Calculated properties

Compound	Symmetry	measured	Method	Remark	E_f [eV/atom]
Ru₃NiLi₂Si₂	P4̄m2	-	DFT-r2SCAN	-	-0.41
AlVN₂	P4̄m2	-	DFT-PBEsol	-	-0.97
ScTl₃F₆	Cc	-	DFT-r2SCAN	-	-2.86
NiPtSi2Se2	Pm	-	r2SCAN+rVV10	-	-0.51
TiZrSi	R3m	-	DFT-PBE	-	-0.28
LiMgAlF6	R3	-	DFT-r2SCAN	-	-3.70
TiRa₂O₄	Cmcm	-	r2SCAN+rVV10	-	-3.22
Pt₃Hg₂O₈	R3̄m	-	DFT-r2SCAN	-	-0.57
NaSiO	P3̄m1	-	rev-vdW-DF2	-	-1.46
AlAuTa₆	Pm3̄	-	DFT-r2SCAN	-	-0.12
ZrSiTe	P-3m1	-	rev-vdW-DF2	-	-0.69
CaICl3	P2/m	-	r2SCAN+rVV10	-	-1.69
thallium fluoride-I	-	TlF (Pbcm): formation enthalpy -324.7 kJ/mol, or -1.683 eV/atom (298 K)	r2SCAN+rVV10	-	-1.87
HgAgTlTeSe	Pnma	-	DFT-PBEsol	-	-0.15
titanium diberyllide	P6/mmm	-	DFT-PBE	-	-0.15
AuBaBO₃	P2₁/m	-	DFT-r2SCAN	-	-2.27
Ba₂BH₄As	R3m	-	r2SCAN+D3	-	-0.80
Ni₃Ta₂P₃	Amm2	-	DFT-PBEsol	-	-0.78
hexagonal tantalum disilicide	-	formation enthalpy -28 kcal/mol (approximate value)	DFT-PBE	-	-0.48
Hf₃Y₂Ca₃O₁₂	P1	-	DFT-r2SCAN	-	-3.67
Ti₂H₃	Pn3̄m	TiH1.5 (alloy, Fm-3m): formation enthalpy -98.39 kJ/mol, or -0.4079 eV/atom (reaction calorimetry with H2 gas at 323 K)	DFT-r2SCAN	-	-0.49
NbHf₂C₂N	I4mm	-	rev-vdW-DF2	doubtful: it includes the strain energy of another functional's geometry	-1.29
ordered Nb₀.₅Ta₀.₅Co₃	P6̄m2	-	DFT-PBE	-	-0.20
Li2(BF4)(BH4)	P-4	-	DFT-r2SCAN	-	-1.75